Simulation summary

Crystal, Space group, System, measured, Theory, Result
rhombohedral InAl5N4As2, R3, +2.4% isotropic strain within the (0001) plane, -, HSE06, calculated smallest direct gap 2.272 eV
tetragonal RbMgTlF4, I4mm, -2.4% isotropic strain within the (001) plane, -, PBE0+SOC, calculated smallest direct gap 5.600 eV
zinc-blende GaAs, F-43m, +1% biaxial strain in the (110) plane, "unstrained GaAs (zincblende, F-43m): band gap 1.42 eV (300 K, spectroscopic ellipsometry)", PBEsol+D3, calculated smallest direct gap 0.360 eV
monoclinic ordered Bi2S0.5Te2.5, Cm, +2.25% shear deformation between [010] and [001], -, HSE06+D3(BJ), calculated smallest direct gap 0.866 eV
tetragonal InAl4P2As3, I-4m2, -, -, HSE06, calculated smallest direct gap 1.954 eV; hole mass (harmonic mean over directions) 0.290 m_e; shear modulus (Hill average) 42.89 GPa; Young's modulus (Hill average) 108.7 GPa; elastic constant C11 143.9 GPa; elastic constant C12 31.93 GPa
Al3P2Sb, P-4m2, -, -, MN15-L, calculated smallest direct gap 0.912 eV
monoclinic RbIBr, Cm, in the unit cell of CsIBr, -, HISS, calculated smallest direct gap 2.370 eV
rhombohedral Mg2Zn5STe6, R3m, -, -, rev-vdW-DF2, calculated smallest direct gap 0.675 eV